Crystal & Space group & System & experiment & Functional & Average volume per atom [Å3/atom] \\
\hline
Ba$_{3}$In$_{2}$O$_{6}$ & I4/mmm & under biaxial strain of +1% in the (110) plane & unstrained Ba3In2O6 (I4/mmm): volume 17.33 Å³/atom (diffraction) & MACE-MPA-0 (machine-learned potential) & 18 \\
Ta$_{0.25}$Hf$_{0.75}$Al$_{3}$ & I4/mmm & randomly mixed alloy & - & DFT (r2SCAN) & 17 \\
Mo$_{5}$Pt & Cmmm & - & - & HISS & 15 \\
Rb$_{2}$PbCd$_{2}$Se$_{4}$ & C2/m & external pressure of 2 GPa & - & DFT (r2SCAN) & 30 \\
Ti2CP & P63/mmc & - & - & DFT (r2SCAN) & 13 \\
cadmium diarsenide & I4$_{1}$22 & under biaxial strain of +0.8% in the (100) plane & - & hybrid DFT (HSE06) & 26 \\
indium oxide fluoride & Fddd & - & volume 12.48 Å³/atom (diffraction) & hybrid DFT (HSE06) & 13 \\
CuCo$_{5}$ & Cmmm & - & - & DFT (PBEsol) & 11 \\
AuSbO$_{2}$ & P2$_{1}$/m & - & - & DFT (PBEsol) & 16 \\
K2IrCl2Br4 & C2/m, No. 12 & - & - & DFT (PBEsol) & 28 \\
Zr$_{4}$GaGeC$_{2}$ & P$\bar{6}$m2 & - & - & hybrid DFT (HSE06) & 17 \\
Hf$_{3}$CN$_{2}$ & Immm & - & - & DFT (r2SCAN) & 12 \\